Computed values

Free holes in monoclinic Ba2GeTe2Se2 [P21/m] was studied in r2SCAN with spin–orbit coupling (remark: The undoped crystal's own electrons and holes change the coefficient by 10 μV/K or more up to 10¹⁸ per cm³ at 900 K, and the second set's often at heavier doping and lower temperature too. Those values hang on the gap, and on giving electrons and holes the same relaxation time. r2SCAN usually makes a gap too narrow. HSE06 gives these bands a gap of 1.42 eV), where its Seebeck coefficient at 300 K (doping 1e+18 per cm³) equals 419 μV/K, its Seebeck coefficient at 300 K (doping 1e+19 per cm³) equals 229 μV/K, its Seebeck coefficient at 300 K (doping 1e+20 per cm³) equals 85 μV/K and its Seebeck coefficient at 300 K (doping 1e+21 per cm³) equals 18 μV/K.
Within r²SCAN, cubic Eu3Ni4Ga4 [I-43m] is found to have a states at the Fermi level per eV per atom of its element (Eu 5d) of 0.47, a states at the Fermi level per eV per atom of its element (Eu 4f) of 0.87, a states at the Fermi level per eV per atom of its element (Ni 3d) of 0.42, a states at the Fermi level per eV per atom of its element (Ga 4s) of 0.041 and a states at the Fermi level per eV per atom of its element (Ga 4p) of 0.49.
Within PET-MAD-S 1.6 (machine-learned potential), orthorhombic Pb3Mg2Se2Te3 [Imm2] is found to have a lowest optical phonon at the zone centre (negative if imaginary) of -110.7 cm⁻¹.
Y3MgAgAu2Ga2 [Amm2] was studied in r²SCAN, where its nearest neighbours (Ag–Ga) equals 2.72 Å, its nearest neighbours (Mg–Ag) equals 2.73 Å, its nearest neighbours (Au–Ga) equals 2.85 Å, its nearest neighbours (Y–Ag) equals 2.98 Å and its nearest neighbours (Y–Au) equals 2.99 Å.
Zr on the Al site in a-Zr2Al2O7 (mean over sites) was studied in HSE06 (remark: this method missed its lab check; a learned potential made the glass; only 2 of 6 sites gave a value), where its vertical level above valence band (charge -1 to 0) equals 3.20 eV and its vertical level below conduction band (charge -1 to 0) equals 1.82 eV.
Within r2SCAN+rVV10, C22H24La2O16 [P-1] is found to have an elastic constant (C45) of 1.1 GPa, an elastic constant (C46) of 0.3 GPa and an elastic constant (C56) of -1.1 GPa.
NbTe3 [P21/m] was studied in HSE06, where its calculated band gap equals 0.00 eV.
Within r2SCAN+U, trigonal LiBiMnF6 [P-31c] is found to have a Curie Weiss temperature of -1.2 K.
Within N12, monoclinic Sc6Ru3Zn3BC2 [C2/m] (remark: doubtful: it includes the strain energy of another functional's geometry) is found to have an energy of formation of -0.38 eV per atom.
Al0.6Si0.4O0.68N0.68 deposited on Si was studied in r²SCAN (remark: a learned potential made the glass; this method failed its lab check), where its insulator density equals 2.615 g/cm³ and its insulator's optical permittivity equals 3.040.
tetragonal PbGeTe4 [I422] (+1% biaxial strain in the (001) plane, other dimensions held) was studied in LDA, where its density of states within about 0.2 eV of the Fermi level equals 0.228 states/eV per atom, its energy relative to the unstrained cell equals 2.234 meV/atom and its mean in-plane stress, positive in tension equals 1.222 GPa.
A Si vacancy in orthorhombic osmium sesquisilicide [Pbcn] (site 8d at 0.07 0.2 0.94, in the growth that favours it most) was studied in r2SCAN with HSE06 band edges, where its formation energy with Fermi level in mid gap equals 2.67 eV.
Within r2SCAN+rVV10, orthorhombic C8H4IO3Re [P212121] is found to have an energy of formation of -0.24 eV per atom.
Within GGA-PBEsol, rhombohedral YInSSe [R3m] is found to have a volume of 26.1 Å³ per atom.
YSc4Al2 [R-3m] was studied in r²SCAN, where its calculated band gap equals 0.00 eV.
rhombohedral Sc3Ni8Rh [R3m] was studied in r²SCAN, where its calculated band gap equals 0.00 eV.
coesite (silica) [C2/c] was studied in GGA-PBEsol, where its volume equals 11.6 Å³ per atom. Experimentally, SiO2 (C2/c) has a volume of 12.71 Å³/atom (diffraction).
orthorhombic IrGaB [Cmcm] was studied in r²SCAN, where its resistivity times mean free path along worst axis equals 25.9 ×10⁻¹⁶ Ω m².
Within r²SCAN, cubic HfCo4Au [F-43m] is found to have a unscreened plasma energy of free electrons of 3.86 eV, a lowest plasmon of 13.54 eV, a plasmonic quality −ε1/ε2 at 633 nm of 0.18, a sunlight absorbed by an opaque piece of 38 %, a daylight through a 10 nm film of 24 % and a mean interband ε2 from 800 to 2500 nm of 53.
The (111) facet of cubic dicobalt phosphide [Fm-3m] (no spin) was studied in r²SCAN, where its work function equals 4.39 eV.
Within MACE-MPA-0 (machine-learned potential), tetragonal La2Zn2AsSbO2 [P4mm] (+2.4% biaxial strain in the (001) plane) is found to have a lowest optical phonon at the zone centre (negative if imaginary) of 49.37 cm⁻¹.
Within r2SCAN+rVV10, cubic Ca6ThTe8 [Fm-3m] is found to have an electron density of states mass of 1.2 m_e, an effective density of conduction states at 300 K of 3.2e+19 per cm³, a distance to the next conduction band of 0.00 eV, a hole mass of 1.0 m_e, a hole density of states mass of 1.9 m_e and an effective density of valence states at 300 K of 6.7e+19 per cm³.
The F interstitial in orthorhombic ordered TiGe1.5Si0.5 [Pmma] was studied in r²SCAN, where its binding energy of one added F atom equals 0.77 eV, its volume that one added F atom takes up equals 16.4 Å³ and its change of the cell's net moment with one F atom added equals 0.00 μB.
C13H10N4S5 [C2] was studied in r2SCAN+D3(BJ), where its calculated smallest direct gap equals 0.799 eV.